Simulation summary

Ta5Cu [C2/m] was studied in r²SCAN, where its formation energy relative to the convex hull equals 79 meV/atom, its crystal binding energy relative to isolated atoms equals 7.21 eV per atom, its total density of states (TDOS) at E$_{F}$ equals 0.79 per eV per atom, its bare linear specific-heat coefficient γ$_{b}$ equals 11.10 mJ/(mol K²), its ρ equals 15.67 g/cc and its E$_{form}$ (SOC) equals 0.070 eV per atom.
Within r²SCAN, Pd$_{8}$In$_{2}$Te [P4/mmm, No. 123] is found to have a formation energy relative to the convex hull of 0.0 meV/atom, a crystal binding energy relative to isolated atoms of 4.09 eV per atom, a total density of states (TDOS) at E$_{F}$ of 0.27 per eV per atom, a bare linear specific-heat coefficient γ$_{b}$ of 7.0 mJ/(mol K²), a ρ of 10.79 g/cc and an E$_{form}$ (SOC) of -0.464 eV per atom.
Within r²SCAN, Ti$_{8}$C$_{3}$O$_{3}$N [R$\bar{3}$m, No. 166] is found to have a formation energy relative to the convex hull of 25 meV/atom, a crystal binding energy relative to isolated atoms of 6.75 eV per atom, a total density of states (TDOS) at E$_{F}$ of 0.47 per eV per atom, a bare linear specific-heat coefficient γ$_{b}$ of 16.7 mJ/(mol K²) and a ρ of 5.08 g/cc.
Within r2SCAN+rVV10, In$_{4}$Ga$_{2}$Bi$_{3}$ [P$\bar{1}$, No. 2] is found to have a formation energy relative to the convex hull of 116 meV/atom, a crystal binding energy relative to isolated atoms of 2.61 eV per atom, a total density of states (TDOS) at E$_{F}$ of 0.36 per eV per atom, a bare linear specific-heat coefficient γ$_{b}$ of 7.65 mJ/(mol K²), a ρ of 8.40 g/cc and an E$_{form}$ (SOC) of 0.096 eV per atom.
BaPt$_{2}$Sb [R$\bar{3}$m, No. 166] was studied in r2SCAN+rVV10, where its formation energy relative to the convex hull equals 112 meV/atom, its crystal binding energy relative to isolated atoms equals 5.09 eV per atom, its total density of states (TDOS) at E$_{F}$ equals 0.40 per eV per atom, its bare linear specific-heat coefficient γ$_{b}$ equals 3.72 mJ/(mol K²), its ρ equals 10.67 g/cc and its E$_{form}$ (SOC) equals -0.725 eV per atom.
Within r²SCAN, Fe$_{3}$Co$_{4}$Ga [P4/mmm, No. 123] is found to have a formation energy relative to the convex hull of 0.0 meV/atom, a crystal binding energy relative to isolated atoms of 4.71 eV per atom, a total density of states (TDOS) at E$_{F}$ of 0.17 per eV per atom, a bare linear specific-heat coefficient γ$_{b}$ of 3.20 mJ/(mol K²) and a ρ of 8.56 g/cc.
Pd8AgGa2 [C2/m] was studied in r²SCAN, where its formation energy relative to the convex hull equals 19 meV/atom, its crystal binding energy relative to isolated atoms equals 4.13 eV per atom, its total density of states (TDOS) at E$_{F}$ equals 0.47 per eV per atom, its bare linear specific-heat coefficient γ$_{b}$ equals 12.1 mJ/(mol K²) and its ρ equals 11.07 g/cc.
Within r²SCAN, TlCuScS$_{3}$ [P2$_{1}$/m, No. 11] is found to have a formation energy relative to the convex hull of 54 meV/atom, a crystal binding energy relative to isolated atoms of 4.25 eV per atom, a total density of states (TDOS) at E$_{F}$ of 0.44 per eV per atom, a bare linear specific-heat coefficient γ$_{b}$ of 6.18 mJ/(mol K²), a ρ of 5.00 g/cc and an E$_{form}$ (SOC) of -1.080 eV per atom.
La$_{2}$I$_{2}$Cl [R$\bar{3}$m, No. 166] was studied in r2SCAN+rVV10, where its formation energy relative to the convex hull equals 33 meV/atom, its crystal binding energy relative to isolated atoms equals 4.29 eV per atom, its total density of states (TDOS) at E$_{F}$ equals 0.49 per eV per atom, its bare linear specific-heat coefficient γ$_{b}$ equals 5.75 mJ/(mol K²), its ρ equals 5.56 g/cc and its E$_{form}$ (SOC) equals -1.743 eV per atom.
Within r²SCAN, Y$_{2}$Au [Pnma, No. 62] is found to have a formation energy relative to the convex hull of 0.0 meV/atom, a crystal binding energy relative to isolated atoms of 4.60 eV per atom, a total density of states (TDOS) at E$_{F}$ of 0.84 per eV per atom, a bare linear specific-heat coefficient γ$_{b}$ of 5.94 mJ/(mol K²), a ρ of 7.85 g/cc and an E$_{form}$ (SOC) of -0.747 eV per atom.
RuRhPt$_{2}$ [Cm, No. 8] was studied in r²SCAN, where its formation energy relative to the convex hull equals 28 meV/atom, its crystal binding energy relative to isolated atoms equals 5.78 eV per atom, its total density of states (TDOS) at E$_{F}$ equals 1.03 per eV per atom, its bare linear specific-heat coefficient γ$_{b}$ equals 9.72 mJ/(mol K²), its ρ equals 17.1 g/cc and its E$_{form}$ (SOC) equals -0.009 eV per atom.
Within r²SCAN, Ag$_{5}$Zn$_{2}$Sn [Immm, No. 71] is found to have a formation energy relative to the convex hull of 72 meV/atom, a crystal binding energy relative to isolated atoms of 2.52 eV per atom, a total density of states (TDOS) at E$_{F}$ of 0.28 per eV per atom, a bare linear specific-heat coefficient γ$_{b}$ of 5.28 mJ/(mol K²), a ρ of 9.25 g/cc and an E$_{form}$ (SOC) of 0.045 eV per atom.
LaPd$_{4}$Sn$_{12}$ [Im$\bar{3}$, No. 204] was studied in r²SCAN, where its formation energy relative to the convex hull equals 33 meV/atom, its crystal binding energy relative to isolated atoms equals 3.85 eV per atom, its total density of states (TDOS) at E$_{F}$ equals 0.47 per eV per atom, its bare linear specific-heat coefficient γ$_{b}$ equals 18.7 mJ/(mol K²), its ρ equals 7.83 g/cc and its E$_{form}$ (SOC) equals -0.351 eV per atom.
Within r²SCAN, La$_{3}$Sn$_{7}$ [Cmmm, No. 65] is found to have a formation energy relative to the convex hull of 1 meV/atom, a crystal binding energy relative to isolated atoms of 4.13 eV per atom, a total density of states (TDOS) at E$_{F}$ of 0.45 per eV per atom, a bare linear specific-heat coefficient γ$_{b}$ of 10.6 mJ/(mol K²), a ρ of 7.18 g/cc and an E$_{form}$ (SOC) of -0.669 eV per atom.
Within r²SCAN, CaRh$_{2}$As$_{2}$ [P4/nmm, No. 129] is found to have a formation energy relative to the convex hull of 41 meV/atom, a crystal binding energy relative to isolated atoms of 4.58 eV per atom, a total density of states (TDOS) at E$_{F}$ of 0.52 per eV per atom, a bare linear specific-heat coefficient γ$_{b}$ of 6.10 mJ/(mol K²) and a ρ of 7.34 g/cc.
NbWSe5 [P21/m] was studied in r2SCAN+rVV10, where its formation energy relative to the convex hull equals 62 meV/atom, its crystal binding energy relative to isolated atoms equals 4.76 eV per atom, its total density of states (TDOS) at E$_{F}$ equals 0.17 per eV per atom, its bare linear specific-heat coefficient γ$_{b}$ equals 2.80 mJ/(mol K²), its ρ equals 7.24 g/cc and its E$_{form}$ (SOC) equals -0.651 eV per atom.
Within r²SCAN, Ag$_{5}$Bi [Cmmm, No. 65] is found to have a formation energy relative to the convex hull of 73 meV/atom, a crystal binding energy relative to isolated atoms of 2.70 eV per atom, a total density of states (TDOS) at E$_{F}$ of 0.26 per eV per atom, a bare linear specific-heat coefficient γ$_{b}$ of 3.66 mJ/(mol K²), a ρ of 10.68 g/cc and an E$_{form}$ (SOC) of 0.091 eV per atom.
V6MnFe [P4/mmm] was studied in r²SCAN, where its formation energy relative to the convex hull equals 32 meV/atom, its crystal binding energy relative to isolated atoms equals 4.56 eV per atom, its total density of states (TDOS) at E$_{F}$ equals 0.78 per eV per atom, its bare linear specific-heat coefficient γ$_{b}$ equals 14.80 mJ/(mol K²) and its ρ equals 6.80 g/cc.
Within r²SCAN, Cr$_{4}$ZnGaN$_{2}$ [P$\bar{6}$m2, No. 187] is found to have a formation energy relative to the convex hull of 65 meV/atom, a crystal binding energy relative to isolated atoms of 3.90 eV per atom, a total density of states (TDOS) at E$_{F}$ of 0.42 per eV per atom, a bare linear specific-heat coefficient γ$_{b}$ of 7.84 mJ/(mol K²) and a ρ of 6.62 g/cc.
YAlSi [Cmcm, No. 63] was studied in r²SCAN, where its formation energy relative to the convex hull equals 0.0 meV/atom, its crystal binding energy relative to isolated atoms equals 4.79 eV per atom, its total density of states (TDOS) at E$_{F}$ equals 0.28 per eV per atom, its bare linear specific-heat coefficient γ$_{b}$ equals 1.98 mJ/(mol K²) and its ρ equals 4.07 g/cc.
Within r²SCAN, Y$_{2}$Pt$_{6}$Si [C2/m, No. 12] is found to have a formation energy relative to the convex hull of 29 meV/atom, a crystal binding energy relative to isolated atoms of 6.37 eV per atom, a total density of states (TDOS) at E$_{F}$ of 0.34 per eV per atom, a bare linear specific-heat coefficient γ$_{b}$ of 7.20 mJ/(mol K²), a ρ of 14.38 g/cc and an E$_{form}$ (SOC) of -1.107 eV per atom.
MgGa$_{2}$V$_{3}$O$_{8}$ [C2/m, No. 12] was studied in r2SCAN+U, where its formation energy relative to the convex hull equals 1 meV/atom, its total density of states (TDOS) at E$_{F}$ equals 0.03 per eV per atom, its bare linear specific-heat coefficient γ$_{b}$ equals 1.0 mJ/(mol K²) and its ρ equals 5.07 g/cc.
SrLa$_{3}$ [P4/mmm, No. 123] was studied in r²SCAN, where its formation energy relative to the convex hull equals 71 meV/atom, its crystal binding energy relative to isolated atoms equals 3.33 eV per atom, its total density of states (TDOS) at E$_{F}$ equals 1.43 per eV per atom, its bare linear specific-heat coefficient γ$_{b}$ equals 13.48 mJ/(mol K²) and its ρ equals 5.10 g/cc.
Heusler LiRhGa$_{2}$ was studied in r²SCAN, where its formation energy relative to the convex hull equals 0.0 meV/atom, its crystal binding energy relative to isolated atoms equals 3.75 eV per atom, its total density of states (TDOS) at E$_{F}$ equals 0.34 per eV per atom, its bare linear specific-heat coefficient γ$_{b}$ equals 3.24 mJ/(mol K²) and its ρ equals 7.64 g/cc. In the lab, it shows a Sommerfeld coefficient of 4.72 mJ/(mol K²).
Within r²SCAN, YNi$_{4}$Pd$_{8}$ [I4/mmm, No. 139] is found to have a formation energy relative to the convex hull of 29 meV/atom, a crystal binding energy relative to isolated atoms of 4.53 eV per atom, a total density of states (TDOS) at E$_{F}$ of 0.73 per eV per atom, a bare linear specific-heat coefficient γ$_{b}$ of 22.5 mJ/(mol K²) and a ρ of 10.24 g/cc.
Within r²SCAN, Hf$_{4}$Ru$_{7}$Si$_{6}$ [Im$\bar{3}$m, No. 229] is found to have a formation energy relative to the convex hull of 65 meV/atom, a crystal binding energy relative to isolated atoms of 6.55 eV per atom, a total density of states (TDOS) at E$_{F}$ of 0.38 per eV per atom, a bare linear specific-heat coefficient γ$_{b}$ of 15.3 mJ/(mol K²), a ρ of 10.35 g/cc and an E$_{form}$ (SOC) of -0.815 eV per atom.
CoNbTe$_{2}$ [P2$_{1}$/c, No. 14] was studied in r2SCAN+rVV10, where its formation energy relative to the convex hull equals 76 meV/atom, its crystal binding energy relative to isolated atoms equals 4.57 eV per atom, its total density of states (TDOS) at E$_{F}$ equals 0.47 per eV per atom, its bare linear specific-heat coefficient γ$_{b}$ equals 4.40 mJ/(mol K²), its ρ equals 7.42 g/cc and its E$_{form}$ (SOC) equals -0.368 eV per atom.
TaPd2Pt4 [C2/m] was studied in r²SCAN, where its formation energy relative to the convex hull equals 59 meV/atom, its crystal binding energy relative to isolated atoms equals 5.99 eV per atom, its total density of states (TDOS) at E$_{F}$ equals 0.71 per eV per atom, its bare linear specific-heat coefficient γ$_{b}$ equals 11.76 mJ/(mol K²), its ρ equals 18.17 g/cc and its E$_{form}$ (SOC) equals -0.425 eV per atom.
Within r²SCAN, BaPd$_{2}$In$_{2}$Ga [P4/mmm, No. 123] is found to have a formation energy relative to the convex hull of 98 meV/atom, a crystal binding energy relative to isolated atoms of 3.56 eV per atom, a total density of states (TDOS) at E$_{F}$ of 0.37 per eV per atom, a bare linear specific-heat coefficient γ$_{b}$ of 5.22 mJ/(mol K²) and a ρ of 7.38 g/cc.
Within r²SCAN, YMg$_{11}$Ag [C2/m, No. 12] is found to have a formation energy relative to the convex hull of 4 meV/atom, a crystal binding energy relative to isolated atoms of 2.06 eV per atom, a total density of states (TDOS) at E$_{F}$ of 0.36 per eV per atom, a bare linear specific-heat coefficient γ$_{b}$ of 11.0 mJ/(mol K²) and a ρ of 2.62 g/cc.
Within r²SCAN, Y$_{12}$Pt$_{6}$In [Im$\bar{3}$, No. 204] is found to have a formation energy relative to the convex hull of 72 meV/atom, a crystal binding energy relative to isolated atoms of 5.45 eV per atom, a total density of states (TDOS) at E$_{F}$ of 0.84 per eV per atom, a bare linear specific-heat coefficient γ$_{b}$ of 37.8 mJ/(mol K²), a ρ of 7.83 g/cc and an E$_{form}$ (SOC) of -0.914 eV per atom.
Within r²SCAN, Y$_{4}$Ta$_{2}$Sn$_{3}$C$_{3}$ [C2/c, No. 15] is found to have a formation energy relative to the convex hull of 106 meV/atom, a crystal binding energy relative to isolated atoms of 6.07 eV per atom, a total density of states (TDOS) at E$_{F}$ of 0.34 per eV per atom, a bare linear specific-heat coefficient γ$_{b}$ of 9.6 mJ/(mol K²), a ρ of 7.89 g/cc and an E$_{form}$ (SOC) of -0.654 eV per atom.